Calculations on the point defect Ti_i[0] in TiBr2 [#12] (36-atom cell) with HSE06+D3(BJ) (remark: doubtful: the cells may be in different spin or electronic states, so their differences needn't come from the stated change) yield a calculated widest gap near the Fermi level of 0.955 eV.
With DFT-PBEsol, we obtain for GaAgSc [#187] a lowest optical phonon at the zone centre (negative if imaginary) of 94.25 cm⁻¹.
With r²SCAN+rVV10, we obtain for C40H28N2NiO6 [P-1] an electrons per atom (filled shells, N 2p) of 3.2, a band centre from the valence band top (filled shells, N 2p) of -5.05 eV, an electrons per atom (filled shells, H 1s) of 0.7, a band centre from the valence band top (filled shells, H 1s) of -6.69 eV, an electrons per atom (filled shells, Ni 3d) of 8.2 and a band centre from the valence band top (filled shells, Ni 3d) of -1.74 eV.
With DFT-PBEsol, we obtain for PdPt6Fe7 [#123] a bulk modulus of 225 GPa.
With r²SCAN+rVV10, we obtain for Mo3B2(201)/BeS(110) a shortest distance across of 2.03 Å and an interface dipole of -0.0601 eV.
With DFT-r2SCAN, we obtain for Li4BiRhO6 [C2] a calculated least direct gap with spin-orbit coupling of 1.41 eV.
With HSEsol, we obtain for B2 AlNi an elastic constant C33 of 250 GPa, an elastic constant C44 of 129 GPa and an elastic constant C66 of 129 GPa. Experimentally, it has a C44 of 112.1 GPa (single crystal).
Calculations on the (11-20) ReTi2 surface [#164] with DFT-r2SCAN yield a surface energy of 2.5 J/m2.